Computed values

crystal; symmetry; case; method; remark; result
CuRaB2O5; C2; point defect Cu_i×, 27-atom cell; DFT-PBEsol; doubtful; total spin moment per cell 2 μ_B
CdAg; Pm-3m; -; DFT-r2SCAN; -; net magnetic moment μ 0.00 μB/atom
Y6CS5; C2/m; -; DFT-r2SCAN; -; "imaginary dielectric function ε2 (interband only) at 3 eV 3.5; imaginary dielectric function ε2 (interband only) at 5 eV 4.4"
BeMgF4; I4_1/amd; -; a hybrid's calculation of manganese's light (HSE06 ΔSCF on r²SCAN+U's structure, scaled to measurement); -; Mn²⁺ emission energy 2.44 eV